Cd3 Cu2 O5 [Immm]
functional: r2SCAN
heat of formation: -1.0 eV per atom

N5 Sr2 W2 [C2/m]
functional: PET-OMAD-S (machine-learned potential)
heat of formation: -0.9 eV per atom

NaAg2GeF8 [P2/m]
functional: r2SCAN+rVV10
heat of formation: -2.2 eV per atom

Ir3 Si1 [P4/mmm]
functional: LDA
heat of formation: -0.2 eV per atom
lab value: Ir3 Si1 (I4/mcm): formation enthalpy = -36.7 kcal/mol (298 K)

BaCa2PAs [P4mm]
functional: PBEsol
heat of formation: -1.0 eV per atom

Ca6 Np1 O8 [Fm-3m]
functional: r2SCAN+U
heat of formation: -3.3 eV per atom

La2 Pt3 Sb4 Zn1 [P-4m2]
functional: PBEsol
heat of formation: -0.8 eV per atom

Al1 Co5 Ni6 [Immm]
functional: MACE-MPA-0 (machine-learned potential)
heat of formation: -0.1 eV per atom

PdNi5 [P-62m]
functional: MS-B86bl
remark: doubtful: it includes the strain energy of another functional's geometry
heat of formation: 0.1 eV per atom

As1 F1 O1 [P2_1]
functional: SevenNet-0+D3(BJ) (machine-learned potential)
heat of formation: -1.6 eV per atom

Br5 In2 Mg1 Tl1 [Cmc2_1]
functional: r2SCAN+rVV10
heat of formation: -1.0 eV per atom

Ag1 Ga1 In4 Se8 [P-42m]
functional: r2SCAN+rVV10
heat of formation: -0.6 eV per atom

Ca1 Co3 Cu1 O12 Sr3 [Pm]
functional: r2SCAN+U
heat of formation: -1.8 eV per atom

Fe5 O16 P4 [P-1]
functional: r2SCAN+U
heat of formation: -2.2 eV per atom

InSc4N5 [I4/m]
functional: PBEsol
heat of formation: -1.6 eV per atom

Ba4As2Se [Fd-3m]
functional: r2SCAN+rVV10
heat of formation: -1.5 eV per atom

Ag1 Cu1 Ge1 Hg1 Se4 [I-4]
functional: r2SCAN+rVV10
heat of formation: -0.3 eV per atom

Sr3Ga3TaSi2O14 [P321]
functional: r2SCAN0
heat of formation: -3.0 eV per atom

Li1 Sc1 Si1 [F-43m]
functional: r2SCAN
heat of formation: -0.4 eV per atom

Cu2 Ge1 Se3 [Cmc2_1]
functional: PET-MAD-S 1.6 (machine-learned potential)
heat of formation: -0.3 eV per atom
lab value: Cu2 Ge1 Se3 (Cc): formation enthalpy = -173.9 kJ/mol (powder, 298 K, EMF with a solid Cu+ electrolyte)

C4 Mg1 N4 Pb1 S4 [I-4]
functional: TM
heat of formation: -0.1 eV per atom

Ru1 Si2 [Fm-3m]
functional: r2SCAN
heat of formation: -0.2 eV per atom
lab value: Ru1 Si2 (phase not stated): formation enthalpy = -16 kcal/mol, or -0.231 eV/atom (298 K)

Ni4 Pd1 Pt3 [P4mm]
functional: PBEsol
heat of formation: 0.0 eV per atom

Ba4 H2 O5 [P-3m1]
functional: r2SCAN
heat of formation: -2.4 eV per atom

Mg2AgAu3Zn10 [Cm]
functional: N12
remark: doubtful: it includes the strain energy of another functional's geometry
heat of formation: -0.1 eV per atom

Ba2 O4 Pt1 [Cmmm]
functional: r2SCAN
remark: doubtful: two programs disagree under PBEsol
heat of formation: -1.9 eV per atom

Zr2CoRh [Cmmm]
functional: PBEsol
heat of formation: -0.5 eV per atom

Y2Rh2Ir3B4 [Fmmm]
functional: r2SCAN
heat of formation: -0.8 eV per atom

SrZn2GeSi [I4mm]
functional: HSE06
remark: doubtful: it includes the strain energy of another functional's geometry
heat of formation: -0.3 eV per atom

IrSb2 [P21/c]
functional: r2SCAN
heat of formation: -0.4 eV per atom

Hg1 S2 Te1 Zn2 [P3m1]
functional: PBEsol
heat of formation: -0.4 eV per atom

Al1 Hf1 Nb2 [P4/mmm]
functional: r2SCAN
heat of formation: -0.1 eV per atom